Simulation summary

We ran DFT (r2SCAN) on Y3CoSn3 (C2/m) and found that its ΔE_f is -0.7 eV per atom.
We ran N12 on Y₆AsPSe₄ (C2/m, monoclinic) and found that its ΔE_f is -1.7 eV per atom.
We ran r²SCAN+rVV10 on SrHgGeS₄ (Ama2, orthorhombic) and found that its ΔE_f is -1.0 eV per atom.
We ran r²SCAN+U on Ni₂PtO₄ (Imma, orthorhombic) and found that its ΔE_f is -1.0 eV per atom.
We ran DFT (r2SCAN) on ZrNi₂Ga₅ (I4/mmm, tetragonal) and found that its ΔE_f is -0.5 eV per atom.
We ran r²SCAN+rVV10 on Mg₂NiP₂ (P3, trigonal) and found that its ΔE_f is -0.6 eV per atom.
We ran DFT (r2SCAN) on YMg2Au4Ga (R-3m) and found that its ΔE_f is -0.6 eV per atom.
We ran DFT (r2SCAN) on MgTa (P4/nmm) and found that its ΔE_f is 0.0 eV per atom.
When C₂₀H₂₀CuF₆N₄P (I4̄, tetragonal) is calculated with r²SCAN+rVV10, the ΔE_f is -0.4 eV per atom.
When SrPt6As2 (Pa-3) is calculated with DFT (PBEsol), the ΔE_f is -0.5 eV per atom.
When BaCoCu2O4 (P4/mmm) is calculated with DFT (r2SCAN), the ΔE_f is -1.4 eV per atom.
When LiLu₂O₃H (Immm, orthorhombic) is calculated with DFT (PBEsol), the ΔE_f is -2.6 eV per atom.
We ran r²SCAN+U+rVV10 on vanadium(III) oxybromide (Pmmn, orthorhombic) and found that its ΔE_f is -1.9 eV per atom.
We ran DFT (r2SCAN) on TiWGe (I4mm, tetragonal) and found that its ΔE_f is -0.2 eV per atom.
We ran DFT-LDA on Rh₃Cd₂In (P4/mmm, tetragonal) and found that its ΔE_f is -0.2 eV per atom.
We ran optB88-vdW on rutile manganese(II) fluoride and found that its ΔE_f is -2.5 eV per atom. As measured, it has a formation enthalpy of -795.5 kJ/mol (298 K).
When VP₂H₈Br₆ (I4/m, tetragonal) is calculated with r²SCAN+rVV10, the ΔE_f is -0.5 eV per atom.
When Mn₃CoRh₂As₃ (Amm2, orthorhombic) is calculated with DFT (r2SCAN), the ΔE_f is -0.4 eV per atom.
We ran r²SCAN+rVV10 on Bi₃GaSe₆ (C2, monoclinic) and found that its ΔE_f is -0.4 eV per atom.
When BiNbO4 (C2) is calculated with DFT (r2SCAN), the ΔE_f is -2.2 eV per atom.
We ran DFT (r2SCAN) on CoRuSi (Pnma) and found that its ΔE_f is -0.3 eV per atom.
We ran DFT (PBE) on cubic Laves phase NdPt₂ and found that its ΔE_f is -1.0 eV per atom. Measurements on NdPt2 (Fd-3m) find a formation enthalpy of -293.8 kJ/mol (powder, direct synthesis calorimetry).
We ran DFT-LDA on NiB₄ (R3̄m, rhombohedral) (remark: doubtful: it includes the strain energy of another functional's geometry) and found that its ΔE_f is -0.1 eV per atom.
We ran DFT (r2SCAN) on Sr3Ag3Zn8 (Immm) and found that its ΔE_f is -0.2 eV per atom.